Formula & Space group & System & Functional & Remark & Result & measured \\
\hline
BaIn2O4 & P21/m & K on Ba's site & r2SCAN with HSE06 band edges & further charges may be stable & full width at half maximum of the emission band at 300 K for electron capture at charge 0 0.57 eV & - \\
TbAuGe & P6$_3$mc, No. 186 & (10-12) surface, terminated by a half-occupied layer of Au over Ge and 2 Tb & r²SCAN & - & E$_{vac}$ − E$_F$ 3.48 eV & - \\
C14H18O3 & P21 & - & r2SCAN+rVV10 & - & energy above the convex hull 168 meV per atom; cohesion energy 4.75 eV per atom; calculated density 1.35 g/cm³ & - \\
RuSi & Pnma & - & r2SCAN+SOC & - & density of states within about 0.2 eV of the Fermi energy 0.646 states/eV per atom & - \\
LiY$_2$MoO$_6$ & P2$_1$/c, No. 14 & - & r2SCAN+U & - & energy above the convex hull 35 meV per atom; calculated density 5.42 g/cm³ & - \\
NaLi$_3$Rh$_2$O$_6$ & C2/m, No. 12 & - & r²SCAN & - & average Bader charge of Na 0.86 e; average Bader charge of Li 0.91 e; average Bader charge of Rh 1.57 e; average Bader charge of O -1.12 e & - \\
RbTbZnTe$_3$ & Cmcm, No. 63 & at a temperature of 300 K & r2SCAN+rVV10 & - & lattice contribution to the thermal conductivity 1.1 W/m·K; phonon thermal conductivity of the isotopically pure crystal 1.1 W/m·K; lattice thermal conductivity at a grain size of 100 nm 0.91 W/m·K; thermal diffusivity α (lattice only) 0.93 mm²/s; ρc_v 1.20 MJ/(m³ K); heat-capacity-weighted anharmonic linewidth-to-frequency ratio in percent 2.4 & - \\
Cr3MoSe8 & Pm & at 300 K & r2SCAN+rVV10 & - & cubic anharmonic force as a percentage of the harmonic force at classical thermal displacements 15; four-phonon percentage of the total scattering rate of heat-carrying phonons 7; coherence contribution to lattice thermal conductivity in percent 1 & - \\
NbO2 & I41/a & N on O's site, site 16f at 0.11 0.39 0.49, in the growth that favours it most & r2SCAN with HSE06 band edges & further charges may be stable & formation energy at the VBM for charge state -1 1.78 eV & - \\
YPdScSe$_3$ & Cmcm, No. 63 & - & HSE06 & - & calculated direct band gap 0.84 eV; bandgap calculated with spin–orbit coupling (SOC) 0.82 eV & - \\
TbS & Fm-3m, No. 225 & - & r²SCAN & - & volume-normalized absorption cross section of a small nanosphere in water (400–700 nm) 69 μm²/μm³; volume-normalized absorption cross section of a small nanosphere in water (700–1350 nm) 1.7 μm²/μm³ & - \\
BaYAuTe$_2$S & Cmcm, No. 63 & - & r2SCAN+rVV10 & - & energy above the convex hull 73 meV per atom; cohesion energy 4.65 eV per atom; calculated density 6.87 g/cm³; spin-orbit-corrected formation energy per atom -1.561 eV per atom & - \\
Pd$_2$AuIn & P4/mmm, No. 123 & zinc on the gold site, site fraction 1/8 & PET-OMat-S (machine-learned potential) & - & substitution energy E$_{sub}$ -0.23 eV & - \\
NaHg$_2$InS$_4$ & I-42m, No. 121 & - & r2SCAN+rVV10 & - & zz component of the Na electric-field-gradient tensor in its principal axis system 0.70 ×10²¹ V/m²; sodium electric field gradient (EFG) asymmetry parameter 0.00; magnitude of e²qQ/h at the Na site 1.75 MHz; highest ν$_{NQR}$(Na) 0.874 MHz; zz component of the In electric-field-gradient tensor in its principal axis system -0.22 ×10²¹ V/m²; indium electric field gradient (EFG) asymmetry parameter 0.00 & - \\
LaMnFeP$_2$ & I-4m2, No. 119 & - & r²SCAN & - & magnitude of e²qQ/h at the Mn site 21.7 MHz; highest ν$_{NQR}$(Mn) 5.75 MHz; zz component of the Fe electric-field-gradient tensor in its principal axis system -2.44 ×10²¹ V/m²; iron electric field gradient (EFG) asymmetry parameter 0.78; zz component of the P electric-field-gradient tensor in its principal axis system -1.74 ×10²¹ V/m²; phosphorus electric field gradient (EFG) asymmetry parameter 0.09 & - \\
Sc$_3$Rh$_2$Ge$_4$ & C2/m, No. 12 & - & r²SCAN & - & volume-normalized absorption cross section of a small nanosphere in water (400–700 nm) 15 μm²/μm³; volume-normalized absorption cross section of a small nanosphere in water (700–1350 nm) 5.4 μm²/μm³ & - \\
KCrSe2 & R-3m & - & r²SCAN & - & conduction-band effective mass parallel to the ab plane 0.43 m_e; electron effective mass along [001] 0.87 m_e & - \\
Sr$_6$PN$_2$Cl$_3$ & C2/m, No. 12 & - & r2SCAN+rVV10 & - & cell volume per atom 24.9 Å3/atom & - \\
GeTeSe glass (atomic ratio Ge:Te:Se = 40:8:52) & - & - & r2SCAN+rVV10 & a learned potential made the glass & mass density (ρ) 4.64 g/cm³ & - \\
Rh$_2$TiSn & I4/mmm, No. 139 & - & G0W0 from r2SCAN & - & G0W0 quasiparticle lifetime of electrons 2 eV above the Fermi level 3.6 fs; mean free path for inelastic scattering of 2 eV electrons at the G0W0 level 1.6 nm; mean free path for inelastic scattering of 5 eV electrons at the G0W0 level 1.2 nm; inelastic lifetime τ of 2 eV holes in the G0W0 approximation 10.5 fs; hole λ$_{inel}$ (2 eV, G₀W₀) 3.07 nm & - \\
HfTiSe$_2$Te$_2$ & P3m1, No. 156 & same cell size and shape as HfZrSe$_2$Te$_2$ & r2SCAN+rVV10 & - & mean distance to the closest neighbouring atom 2.706 Å; ⟨d⟩ from the Ti site to its 6 NNs 2.710 Å & - \\
Co$_3$Be$_2$Ge & P-3m1, No. 164 & - & r²SCAN & - & calculated E$_g$ 0.00 eV & - \\
HfTiN2 & P4/mmm & - & PBEsol+SOC & - & energy below which phonons contribute half of the electrical resistivity at 77 K 19 meV & - \\
ScZn$_3$InO$_6$ & R3m, No. 160 & same cell size and shape as ScZn$_3$GaO$_6$ & LDA & - & calculated minimum vertical band gap 0.652 eV & - \\
ScAl$_2$BP$_4$ & Imm2, No. 44 & same cell size and shape as GaAl$_2$BP$_4$ & N12 & - & density of states within about 0.2 eV of the Fermi energy 0.294 states/eV per atom & - \\
ScTi6B4N5 & R3m & - & PBEsol & - & G-modulus 216 GPa; Young's modulus 514 GPa & - \\
TaC & P6$_3$/mmc, No. 194 & initialized in the NiAs-type phase & r²SCAN & - & cell volume per atom 11.7 Å3/atom & TaC (Fm-3m): volume 11.04 Å³/atom (diffraction) \\
K$_2$BaSrI$_6$ & R3, No. 146 & under biaxial strain of -1% in the (0001) plane & r²SCAN & - & energy difference ΔE with respect to the unstrained lattice 0.493 meV per atom; mean in-plane stress (negative in compression) -0.157 GPa & - \\
SrCa3Cl8 & Pm-3m & - & PET-OMat-S (machine-learned potential) & - & G$_{VRH}$ 11.75 GPa; modulus of elasticity (Hill average) 31.91 GPa; maximum zone-centre vibrational frequency of the computational cell 219.3 cm⁻¹; VRH Poisson's ratio 0.358; isotropic aggregate V$_P$ 4.543 km s⁻¹; isotropic aggregate V$_S$ 2.139 km s⁻¹ & - \\
RbLi2Ga2(BO3)3 & P2/c & at 600 K & r²SCAN & - & heat-carrier mean free path (median) 4.1 nm; κ-weighted median phonon speed 2.2 km s⁻¹ & - \\
Fe$_2$Co$_3$PdNi$_2$ & Cmmm, No. 65 & - & PET-OMat-S (machine-learned potential) & - & bulk modulus 182 GPa & - \\
Zr$_2$Zn & I4/mmm, No. 139 & - & r²SCAN & - & bulk modulus 104 GPa & - \\